{"formula": "ZnNiBa2N", "sg": "P4/mmm", "xc": "r2SCAN", "V/N [Å^3/atom]": 24.1}
{"formula": "RuCuBaF7", "sg": "Cc", "xc": "r2SCAN", "V/N [Å^3/atom]": 13.4}
{"formula": "AgMgLa2", "sg": "P4/mmm", "xc": "r2SCAN", "V/N [Å^3/atom]": 29.5}
{"formula": "ZrKAsO5", "sg": "C2/c", "xc": "r²SCAN0+SOC", "V/N [Å^3/atom]": 14.4}
{"formula": "NbC", "sg": "P-6m2", "xc": "LDA", "V/N [Å^3/atom]": 11.4, "measured": "NbC (Fm-3m): volume = 11.16 Å³/atom (diffraction)"}
{"formula": "MgZr4Co2In4", "sg": "P2/m", "xc": "r2SCAN", "V/N [Å^3/atom]": 20.3}
{"formula": "HfNbGe", "sg": "Pnma", "xc": "r2SCAN", "V/N [Å^3/atom]": 18.2}
{"formula": "AgMoSi2", "sg": "C2/m", "xc": "r2SCAN", "V/N [Å^3/atom]": 14.7}
{"formula": "PtAu3", "sg": "P4/mmm", "xc": "PBEsol", "V/N [Å^3/atom]": 16.5}
{"formula": "potassium tribromide (KBr3)", "sg": "R-3m", "xc": "MACE-MPA-0 (machine-learned potential)", "V/N [Å^3/atom]": 49.0}
{"formula": "Mn4Pd8MgGaBi2", "sg": "C2/m", "xc": "MACE-MPA-0 (machine-learned potential)", "V/N [Å^3/atom]": 16.8}
{"formula": "CuGa0.75Al0.25S2", "sg": "I-42d", "case": "statistically disordered mixed crystal", "xc": "r2SCAN", "V/N [Å^3/atom]": 18.5}
{"formula": "Ti3V2O9", "sg": "C2/c", "xc": "r²SCAN+U", "V/N [Å^3/atom]": 10.4}
{"formula": "Al2ScB6", "sg": "P6/mmm", "xc": "r2SCAN", "V/N [Å^3/atom]": 8.9}
{"formula": "Ca3Ga4O9", "sg": "Cmm2", "xc": "r2SCAN", "V/N [Å^3/atom]": 13.3, "measured": "volume = 13.39 Å³/atom (diffraction)"}
{"formula": "B20 CrGe", "sg": "P213", "case": "+1.5% uniaxial strain along [111]", "xc": "SevenNet-l3i5 (machine-learned potential)", "V/N [Å^3/atom]": 13.7}
{"formula": "TlRb2NaCl6", "sg": "R-3", "xc": "r2SCAN", "V/N [Å^3/atom]": 29.3}
{"formula": "ZnHgS2", "sg": "I-42d", "xc": "PBEsol", "V/N [Å^3/atom]": 22.0}
{"formula": "CsZn4BiAs2", "sg": "P4/mmm", "case": "+2% uniaxial strain along [001]", "xc": "LDA", "V/N [Å^3/atom]": 23.7}
{"formula": "SrSiSO6", "sg": "P312", "xc": "r2SCAN", "V/N [Å^3/atom]": 11.1}
{"formula": "2H-barium nickelate", "sg": "P63/mmc", "case": "+1.5% (10-10) biaxial strain", "xc": "PBEsol", "V/N [Å^3/atom]": 13.2, "measured": "unstrained BaNiO3 (P63/mmc): volume = 13.20 Å³/atom (diffraction)"}
{"formula": "C10H14O4Pt", "sg": "P-1", "case": "at 4 GPa", "xc": "r²SCAN+D3(BJ)", "V/N [Å^3/atom]": 7.7, "measured": "C10H14O4Pt (P-1) at ambient pressure: volume = 9.54 Å³/atom (200 K, diffraction)"}
{"formula": "Pr2Pd3Al5", "sg": "Ibam", "xc": "r2SCAN", "V/N [Å^3/atom]": 19.4}
{"formula": "Zn5SeTe4", "sg": "I-4", "xc": "MACE-MPA-0 (machine-learned potential)", "V/N [Å^3/atom]": 28.5}
{"formula": "B2 GaCo", "xc": "PET-OMAD-S (machine-learned potential)", "V/N [Å^3/atom]": 11.5, "measured": "volume = 11.92 Å³/atom (diffraction)"}
{"formula": "Ti3VSb2P6O24", "sg": "R3", "xc": "r²SCAN+U", "V/N [Å^3/atom]": 13.4}
{"formula": "hcp calcium", "xc": "PBEsol", "V/N [Å^3/atom]": 40.8, "measured": "Ca (Fm-3m): volume = 43.93 Å³/atom (298 K, diffraction)"}
{"formula": "InNaRbI6", "sg": "P1", "xc": "r²SCAN+rVV10", "V/N [Å^3/atom]": 40.0}
{"formula": "boron monoselenide (BSe)", "sg": "Fmm2", "xc": "r²SCAN+D3(BJ)", "V/N [Å^3/atom]": 16.4}
{"formula": "PtCaO3", "sg": "P63/mmc", "xc": "PBEsol", "V/N [Å^3/atom]": 13.0, "measured": "PtCaO3 (Cmcm): volume = 11.40 Å³/atom (diffraction)"}
{"formula": "MgZnGe2As4", "sg": "C2", "xc": "r²SCAN+rVV10", "V/N [Å^3/atom]": 23.3}
{"formula": "Hg2GeTe4", "sg": "I-4", "case": "-2% (100) biaxial strain", "xc": "HSE06", "V/N [Å^3/atom]": 32.8}